Fe8Al (R-3), (3-1-21) surface
functional: r²SCAN
E_vac − E_F: 4.0 eV

Cr4AlB6 MAB phase, (001) surface, terminated by half a plane of Cr, with AlB6 beneath
functional: r²SCAN
E_vac − E_F: 4.6 eV

Gd3Zn11 (Immm), (011) surface, Zn-terminated, with Zn and GdZn beneath
functional: r²SCAN
E_vac − E_F: 3.7 eV

HoZn3 (Pnma), (100) surface, ending in Zn over HoZn
functional: r²SCAN
E_vac − E_F: 3.7 eV

Sc3CdN (Pm-3m), (110) surface
functional: r²SCAN
E_vac − E_F: 2.7 eV

LaRu2B2 (Fddd), (111) surface
functional: r²SCAN+rVV10
E_vac − E_F: 3.0 eV

Ni2RhS4 (Imma), (101) surface, ending in Ni over 3 S
functional: r²SCAN
E_vac − E_F: 6.0 eV

CuAu-type NiPt, (001) surface
functional: r²SCAN
E_vac − E_F: 4.2 eV

cubic V3Si, (100) surface, V2Si-terminated, with V beneath
functional: r²SCAN
E_vac − E_F: 4.5 eV
measured: V3Si (A15 (beta-tungsten structure), Pm-3n): work function 4.4 eV ((001) face, previous measurement quoted)

In5SnSb3Te (P1), (1-11) surface, ending in 2 In (out of 5 In) over SnSb3Te
functional: r²SCAN+rVV10
E_vac − E_F: 4.3 eV

CaLaSi2 (Cmcm), (001) surface, 16.4 Å thick
functional: r²SCAN+D3(BJ)
E_vac − E_F: 3.7 eV

Mg2PtZn3 (R-3m), (10-11) surface, PtZn2-terminated, with Mg beneath
functional: r²SCAN
E_vac − E_F: 4.7 eV

Hf3CuGa3 (Cmcm), (113) surface
functional: r²SCAN
E_vac − E_F: 4.5 eV

Fe3PtN (Pm-3m), (110) surface, ending in FePtN over 2 Fe
functional: r²SCAN
E_vac − E_F: 4.5 eV

Hf2Zr3Rh3 (Immm), (100) surface, 5.1 Å thick
functional: GGA-PBEsol
E_vac − E_F: 3.9 eV

YNiZn3 (P21/m), (010) surface, 8.0 Å thick
functional: HSE12s
E_vac − E_F: 3.7 eV

La2Y3Si4 (P21/c), (001) surface, ending in half a plane of Y over La
functional: r²SCAN
E_vac − E_F: 3.0 eV

Hf2Ni2Ga (P4/mbm), (101) surface, 11.8 Å thick
functional: r²SCAN
E_vac − E_F: 3.6 eV

TaRu2Ge (I4/mmm), (100) surface, 10.3 Å thick
functional: r²SCAN
E_vac − E_F: 4.5 eV

rhombohedral CuTi2S4, (10-11) surface, Cu-terminated, with 2 S beneath
functional: r²SCAN
E_vac − E_F: 5.3 eV

Pt12Si5 (I4/m), (110) surface
functional: r²SCAN
E_vac − E_F: 5.1 eV

TiCrC (P-62m), (0001) surface, Cr3C2-terminated, with Ti3C beneath
functional: r²SCAN
E_vac − E_F: 3.6 eV

LaPt2Si2 (P4/nmm), (101) surface, terminated by half a plane of La, with PtSi beneath
functional: r²SCAN
E_vac − E_F: 3.0 eV

HfSb (Cmcm), (041) surface
functional: r²SCAN
E_vac − E_F: 4.3 eV